K2Mg2AsP (P4mm, tetragonal), C substitutional on As, in the growth that favours it most by r2SCAN+rVV10 with HSE06 band edges → formation energy at the VBM for charge state +1 2.11 eV, formation energy at the VBM for charge state 0 2.34 eV, formation energy at the VBM for charge state -1 3.52 eV
Sr4Zn2As2BiSb (Cm) by HSE → calculated energy gap 0.65 eV
berthierite (FeSb2S4) by B3LYP → a-axis length 12.088 Å, b 3.807 Å, cell length c 15.818 Å [measured: a = 11.385, b = 3.765, c = 14.147 Å (orthorhombic berthierite, Pnma setting, powder XRD, on the paper's own axes)]
GeTe2 (Fdd2), -1.5% biaxial strain in the (001) plane by DD-r2SCANH → calculated minimum vertical band gap 1.438 eV
LiCaSb (Pnma, orthorhombic), at 600 K by r²SCAN → lattice thermal conductivity κ_L of an individual 100 nm crystallite along the a axis 1.5 W/(m K), b-axis κ_ph within one 100 nm crystallite 1.6 W/(m K), grain-interior phonon thermal conductivity parallel to c at 100 nm grain size 1.2 W/(m K)
NaAg3Ni2O6 (R-3c, rhombohedral), temperature: 600, bands: hse06, carriers: electrons, doping: 19 by AMSET without the carriers' screening of phonons (r2SCAN's bands fitted to HSE06's, with spin-orbit coupling) → electron mobility at 600 K (AMSET) 31 cm²/(V s), electron drift mobility along the second-best axis at T = 600 K from AMSET 44 cm²/(V s), relative contribution of polar optical phonons to electron scattering in the pure crystal at 600 K 82 %, inverse electron lifetime due to polar phonons in the impurity-free crystal at 600 K 39.0 per ps, μ_e (n = 10¹⁹ cm⁻³, 600 K, AMSET) 23 cm²/(V s), electrical conductivity σ calculated with AMSET for 10¹⁹ cm⁻³ electron doping at 600 K 37 S/cm
amorphous Al57Y32Si11 oxide by a learned potential → density ρ 3.668 g/cm^3, atom density 78.630 atoms/nm³, mean cation coordination number 5.001
β-FeSe (P4/nmm, tetragonal) by r2SCAN+rVV10 → phonon band centre 172 cm^-1, Debye temperature from the mean phonon frequency 330 K, maximum phonon gap 0 cm^-1, energy of zero-point lattice vibrations 32.0 meV per atom, specific heat at constant volume at 298 K 0.346 J g⁻¹ K⁻¹ [measured: Debye temperature = 223 K (in the orthorhombic phase below about 90 K, from the low-temperature heat capacity, on a single crystal)]
Ni2IrPt2 (C2/m, monoclinic) by r2SCAN+rVV10, from the optical spectrum → free-carrier plasma energy 5.00 eV
Ca3In2Si3O12 (Ia-3d, cubic), at 600 K by r²SCAN → frequency ω at which the normalized cumulative κ_L of 100 nm grains reaches 50% 80 cm^-1, frequency ω at which the normalized cumulative κ_L of 100 nm grains reaches 90% 256 cm^-1
Rb2PaTaO6 (Fm-3m, cubic) by derived from HSE06, and from the study of self-trapping (r2SCAN, with the carrier's self-interaction removed), with any spin-orbit correction → calculated electron polaron level relative to the valence band maximum, with any spin-orbit correction to E_g 2.84 eV
Mo2Co3Ir3 (P-6m2), 193Ir Mössbauer spectrum by r²SCAN → isomer shift (IS) at the Ir site relative to Ir metal 1.25 mm/s
MgZn2N2 (P-3m1, trigonal), Al substitutional on Mg by HSE → transition level ε(+1/0) measured from the VBM 1.45 eV, donor ionization energy (+1/0) 0.00 eV
C5H2N2O6U (C2/c, monoclinic) by r2SCAN+rVV10 → hole effective mass along the c axis 12 m_0
Sr3Pd4Zn4 (I-43m, cubic) by r²SCAN → principal EFG component V_zz at the Sr site -8.98 ×10²¹ V/m², EFG asymmetry parameter η at the Sr site 0.00, unsigned quadrupole coupling constant (QCC) of Sr 66.2 MHz, highest Sr NQR frequency 11.0 MHz, principal EFG component V_zz at the Pd site -6.28 ×10²¹ V/m², EFG asymmetry parameter η at the Pd site 0.00
LuPt3B (P4mm, tetragonal) by PET-OMAD-S (machine-learned potential) → min. optical phonon freq. at Γ (imag. as negative) 67.72 cm^-1
CsNa2TaS4 (I-42m, tetragonal) by r²SCAN → formation energy from the elements -1.42 eV atom⁻¹
Ca2Pd3Ga4Sn (P-4m2, tetragonal) by r²SCAN → density of states at the Fermi level with spin-orbit coupling 0.43 per eV per atom
Ru4Ga3Al (Pmmm, orthorhombic) by r²SCAN → luminous transmittance of a 10 nm thick film 55 %, spectral extent of optical hyperbolicity 0.00 eV, avg. Im ε_inter for λ from 800 to 2500 nm 9.3
PrTbH2Br4 (P-6m2, hexagonal) by r2SCAN+rVV10 → m_e* (∥ ab) 2.7 m_0, conduction-band effective mass along c 3.5 m_0
Nb2Ru3Sn2 (R3m) by r²SCAN → formation energy from the elements -0.38 eV atom⁻¹
BaNdCuO2(BO3) (P4bm, tetragonal), at 300 K by r²SCAN → frequency at 50% cumulative lattice thermal conductivity 57 cm^-1, frequency at 90% cumulative lattice thermal conductivity 263 cm^-1
InAlSe2 (C2/c, monoclinic) by HSE06 + spin-orbit coupling → σ/τ (undoped, best-conducting axis, 300 K) 3.9e-05 ×10¹⁸ per Ω m s, σ/τ (undoped, best-conducting axis, 600 K) 0.025 ×10¹⁸ per Ω m s, σ/τ (undoped, best-conducting axis, 900 K) 0.29 ×10¹⁸ per Ω m s, undoped electrical conductivity over relaxation time along the second principal axis at room temperature 2.2e-05 ×10¹⁸ per Ω m s, undoped electrical conductivity over relaxation time along the second principal axis at 600 K 0.013 ×10¹⁸ per Ω m s, undoped electrical conductivity over relaxation time along the second principal axis at 900 K 0.15 ×10¹⁸ per Ω m s
HfZrO4 (Pc, monoclinic), Sr-H pair (Sr_Hf–H_i), an ordered alloy by PBE0 → binding energy of the complex ((Sr_Hf-H_i)^-1 formed from Sr_Hf^-2 + H_i^+1, > 0 is attractive) 0.48 eV, binding energy of the complex ((Sr_Hf-H_i)^-3 formed from Sr_Hf^-2 + H_i^-1, > 0 is attractive) 0.39 eV
amorphous Ge44S56 by r2SCAN+rVV10 (remark: a learned potential made the glass) → density ρ 3.31 g/cm^3
CuSbO3F (P-1, triclinic), at 600 K by r²SCAN → frequency ω at which the normalized cumulative κ_L of 100 nm grains reaches 50% 69 cm^-1, frequency ω at which the normalized cumulative κ_L of 100 nm grains reaches 90% 278 cm^-1
Sr3LaAgMn2O9(11-20) (P321, trigonal) by r²SCAN (remark: may be polar) → surface energy γ 0.98 J/m^2
KCaPS4 (P21/m) by r2SCAN+rVV10 shifted to the HSE06 gap → refractive index at 35° from [001] at a wavelength of 589 nm 2.11, refractive index n_b at 589 nm 2.14, n (λ = 589 nm, E at 17° to a) 2.17
Sc12InAl3 (P4/mmm) by r²SCAN → scandium 3d density of states at the Fermi energy per eV per scandium atom 0.79, indium 5s density of states at the Fermi energy per eV per indium atom 0.003, indium 5p density of states at the Fermi energy per eV per indium atom 0.16, aluminum 3p density of states at the Fermi energy per eV per aluminum atom 0.17
CaCoP4O12 (C2/c) by r2SCAN+U → convex hull distance ΔE_hull 0.0 meV per atom, density ρ 2.97 g/cm^3
Al3PSb2 (Imm2), +3% biaxial strain in the (001) plane by GGA-PBEsol → min. optical phonon freq. at Γ (imag. as negative) 66.97 cm^-1, κ_l,avg (300 K) 26.90 W/(m K), directionally averaged lattice thermal conductivity at room temperature without isotope scattering 27.52 W/(m K)
SrMgAu2Zn2 (P-3m1, trigonal) by HSE → min. optical phonon freq. at Γ (imag. as negative) 52.21 cm^-1